Crystal & Symmetry & System & lab value & Method & Remark & Theoretical VBM–CBM gap [eV] \\
\hline
NaNd2OsO6 & P2_1/c & - & - & HSE06 hybrid DFT & 4f levels left out & 2.68 \\
Pb4SSeTe2 & Pm & - & - & HSE06 hybrid DFT & - & 0.77 \\
CaBeO2 & P3_121 & - & - & HSE06 hybrid DFT & - & 6.88 \\
CaCu3Ga2Ta2O12 & Pn-3 & - & - & HSE06 hybrid DFT & - & 3.83 \\
MgCu6In & Amm2 & - & - & r2SCAN meta-GGA & - & 0.00 \\
LaPd5Al2 & I4/mmm & - & - & SCAN & - & 0.00 \\
Cd2TaN3 & C2/m & - & - & MN15-L & - & 1.44 \\
NaAlPH & Cmc2_1 & - & - & HSE06 hybrid DFT & - & 3.15 \\
NaCu5S3 & P6322 & - & optical gap = 0.49 eV (hydrothermally synthesised, diffuse reflectance) & r2SCAN+rVV10 & - & 0.00 \\
Ni2TiO4 & Fd-3m & - & - & r2SCAN meta-GGA & - & 1.99 \\
SmN & Fm-3m & - & SmN (Fm-3m): optical gap = 1.3 eV (give or take 0.1, at an unstated temperature, by optical reflection and transmission, on a polycrystalline film) & HSE06 hybrid DFT & 4f levels left out & 0.66 \\
GeSi7 & Cm & +1.6% biaxial strain in the (010) plane & - & GW (G0W0@PBEsol) & - & 0.92 \\
Li2CdSiSe4 & I-42m & - & - & HSE06 hybrid DFT & - & 2.82 \\
Cs2AmCl8 & C2/m & - & - & HSE06 hybrid DFT & - & 2.11 \\
LiMgAl3TiSi2O12 & P21 & - & - & HSE06 hybrid DFT & - & 5.31 \\
CsGaS2 & C2 & - & - & GGA-PBEsol & - & 3.10 \\
BaPbAl4Se4Te4 & C222 & - & - & AM05 & - & 1.80 \\
MgScTi & P4/nmm & - & - & r2SCAN-L & - & 0.00 \\
Ti4Pd3Au & Pm & - & - & r2SCAN meta-GGA & - & 0.00 \\
GaAl3O6 & P-1 & - & GaAl3O6 (alloy, R-3c): band gap = 7.88 eV (film, XPS energy-loss onset) & r2SCAN+rVV10 & - & 4.65 \\
TlAuBr6 & P-1 & - & - & HSE06 hybrid DFT & - & 2.00 \\
K2RuCl2F4 & C2/m & - & - & HSE06 hybrid DFT & - & 2.27 \\
GdIrCl6 & C2 & - & - & HSE06 hybrid DFT & - & 3.54 \\
AuInAt4 & I-4 & on the lattice of AgInAt4 & - & HSE06 hybrid DFT & - & 1.74 \\